Calculated properties

Within PBE, the GeN2OSi(010) surface (Cc) (t_film = 5.6 Å) is found to have a computed direct band gap of 2.171 eV.

Within HSE06, Al4As3Sb (P-43m) is found to have a computed direct band gap of 1.402 eV.

When SrS (Fm-3m) is measured, the smallest direct gap is 4.83 eV (NaCl type, single crystal, 2 K, direct gap at X point). Within HSE06@PBE, rock-salt SrS (Fm-3m) is found to have a computed direct band gap of 3.988 eV.

Within LDA, CdGeN2 (R-3m) is found to have a computed direct band gap of 1.225 eV.

As measured, SeSr (NaCl structure, Fm-3m) at ambient pressure has a smallest direct gap of 4.47 eV (2 K, at X). rocksalt SeSr (pressurized to 4 GPa) was studied in GLLB-SC, where its computed direct band gap equals 4.510 eV.

A two-dimensional (2D) nanosheet of SeTeW (-1.2% equibiaxial in-plane strain) was studied in PBEsol, where its computed direct band gap equals 1.359 eV.

AlAs3In2 (P3m1) (lattice fixed to that of In2AlSb3) was studied in PBE0 (remark: doubtful: the run may have ended in a false, metastable or unconverged electronic or spin state), where its computed direct band gap equals 0.551 eV.

Within HSE06, AlBP2 (R3m) (+2% uniaxial strain along [11-20]) is found to have a computed direct band gap of 2.142 eV.

Within HSE06@PBE, CGe (R-3m) (-1.2% [0001] uniaxial strain) is found to have a computed direct band gap of 2.560 eV.

In experiments on BeSe (F-43m), the smallest direct gap is 5.5 eV (zincblende, direct gap at zone centre). Within B3LYP, B3 BeSe is found to have a computed direct band gap of 6.089 eV.

A two-dimensional (2D) nanosheet of GaInS2 (P-3m1) (2-layer stack) was studied in PBE0@PBE, where its computed direct band gap equals 3.084 eV.

Measurements on Ag2O (Pn-3m) at ambient pressure find a band gap of 1.46 eV. Within r2SCANh, cubic Ag2O (Pn-3m) (at 6 GPa) is found to have a computed direct band gap of 1.079 eV.

In the lab, unstrained MgF2 (P42/mnm) shows a band gap of 12.4 eV (reflectance). Within PBE, rutile MgF2 (P42/mnm) (+2% uniaxial strain along [001], other dimensions held) is found to have a computed direct band gap of 6.885 eV.

A sheet of InSe was studied in PBE+D3(BJ), where its computed direct band gap equals 1.696 eV.

Within HSE06, In3P2N (I-4m2) is found to have a computed direct band gap of 0.337 eV.

spinel Al2S4Zn was studied in r2SCAN, where its computed direct band gap equals 2.931 eV.